compound, space group, case, method, remark, result, experiment
S6SiV3, P63/mcm, -, DFT-r2SCAN, "With all its spins parallel, the crystal lies 54 meV per spin above this order in r2SCAN, which is far less than in the model. So its spins don't follow the model, and none of these values can be relied on", Curie Weiss temperature -1710 K, -
Co3NPt, Pm-3m, "+2% biaxial strain in (001), no Poisson relaxation", DFT-r2SCAN, -, "density of states within about 0.2 eV of the Fermi level 0.751 states/eV per atom; spin polarisation near the Fermi level -78.32 %; largest spin moment on one atom 1.817 μB; energy relative to the unstrained cell 13.45 meV/atom; mean in-plane stress, positive in tension 9.305 GPa", -
MoS7SeTa3, R3m, -, r2SCAN+rVV10, -, "band centre from the Fermi level (filled shells, S 3p) -3.38 eV", -
amorphous germanium-oxygen (33.3 at.% Ge and 66.7 at.% O), -, "Hf_Ge, site-to-site average", DFT-HSE06, this method missed its lab check; a learned potential made the glass, vertical level above valence band (charge +1 to 0) 3.07 eV; vertical level below conduction band (charge +1 to 0) 2.14 eV, -
Ca3N2, R-3c, "Ca vacancy, in the growth that favours it most", r2SCAN with HSE06 band edges, -, formation energy with Fermi level at valence band top (charge +4) 2.00 eV; formation energy with Fermi level at valence band top (charge +1) 2.75 eV; formation energy with Fermi level at valence band top (charge -2) 5.89 eV, -
As4GeSiZn2, I-4, -, PET-OMAD-S+D3(BJ) (machine-learned potential), -, lowest optical phonon at the zone centre (negative if imaginary) 67.00 cm⁻¹; mean lattice thermal conductivity at 300 K 17.86 W/(m K); lattice thermal conductivity across the c axis at 300 K 18.50 W/(m K); lattice thermal conductivity along the c axis at 300 K 16.59 W/(m K); mean lattice thermal conductivity at 300 K with a single isotope of each element 18.42 W/(m K), -
BaCaGa4, Immm, -, DFT-r2SCAN, -, permittivity at 633 nm (ε1) -2.3; permittivity at 633 nm (ε2) 11, -
Cd2S3TeZn2, R3m, -, DFT-r2SCAN, doubtful: two programs disagree under PBEsol, mean lattice thermal conductivity at 300 K 2.436 W/(m K); lattice thermal conductivity across the c axis at 300 K 2.951 W/(m K); lattice thermal conductivity along the c axis at 300 K 1.407 W/(m K); mean lattice thermal conductivity at 300 K with a single isotope of each element 2.484 W/(m K), -
Ni2Pd8Zn, C2/m, -, DFT-r2SCAN, -, magnetic moment 0.4 μB/atom, -
Bi4SSeTe4, P2/m, -, DFT (LDA), doubtful: the gap is so narrow that the bands may be crossed or inverted, calculated smallest direct gap 0.024 eV, -
Nb2Ti3Mo4, P-3m1, -, SevenNet-l3i5 (machine-learned potential), -, bulk modulus 168 GPa, -
alpha-Sn, Fd-3m, "(110) surface, ending in Sn over Sn", DFT-r2SCAN, -, tensile surface stress averaged over directions 0.4 N/m, -
CrHf6Sn2, P-62m, (10-10)-plane biaxial strain: +3.6%, DFT-r2SCAN, -, volume 22 Å³/atom, -
CuIn5S4Se4, P-42m, p-type transport, r2SCAN with spin–orbit coupling, "The undoped crystal's own electrons and holes change the coefficient by 10 μV/K or more up to 10¹⁹ per cm³ at 600 K and up to 10²⁰ at 900 K, and the second set's often at heavier doping and lower temperature too. Those values, of which some even have their sign reversed, hang on the gap, and on giving electrons and holes the same relaxation time. r2SCAN usually makes a gap too narrow. HSE06 gives these bands a gap of 1.34 eV; The holes are so heavy that they may hop rather than move in bands, which the calculation assumes", Seebeck coefficient at 300 K (doping 1e+18 per cm³) 760 μV/K; Seebeck coefficient at 300 K (doping 1e+19 per cm³) 562 μV/K; Seebeck coefficient at 300 K (doping 1e+20 per cm³) 366 μV/K; Seebeck coefficient at 300 K (doping 1e+21 per cm³) 182 μV/K, -
F3Mo, Pm-3m, -, GW (G₀W₀@r2SCAN), -, calculated band gap 5.1 eV, -
Cu5Lu, P6/mmm, -, WC, doubtful: it includes the strain energy of another functional's geometry, formation energy -0.2 eV/atom, Cu5Lu (F-43m): formation enthalpy = -113 kJ/mol (by direct synthesis calorimetry)
MnF3, P-1, -, r2SCAN+U, -, hole mass (at 2° from c) 0.80 m_e; hole mass (at 4° from [1−10]) 1.8 m_e; hole mass (at 2° from [110]) 3.1 m_e, -
"Ir2Si on Si(110), with segregated Ge", -, -, r2SCAN with HSE06 band edges, this method failed its lab check, electron barrier 0.64 eV; hole barrier 0.48 eV, -
Cl6NaTl2Y, R-3, -, r2SCAN+rVV10, -, distance to the next valence band 0.01 eV, -
La3PdZn2, P4/mmm, -, DFT-r2SCAN, -, bulk modulus 56 GPa, -
AlCsS2, C2/c, -, DFT-PBEsol, -, volume 30 Å³/atom, -
(001)-oriented Cd2InLiS4 surface, P2/m, -, r2SCAN+rVV10, -, surface semilocal ionisation energy 6.93 eV; surface semilocal electron affinity 5.13 eV, -
tetragonal Ir3Si(101) contact to orthorhombic YFeO3(110), -, -, r2SCAN+rVV10 with HSE06 band edges, this method failed a lab check: a barrier's change between two metals on one substrate, electron barrier 1.35 eV; hole barrier 2.28 eV, -
N3TaZn2, Cmc21, at T = 600 K, DFT-r2SCAN, -, cubic forces at classical thermal displacements percent of harmonic 22; four phonon percent of heat carrying phonons scattering 13; tunnelling percent of conductivity 3, -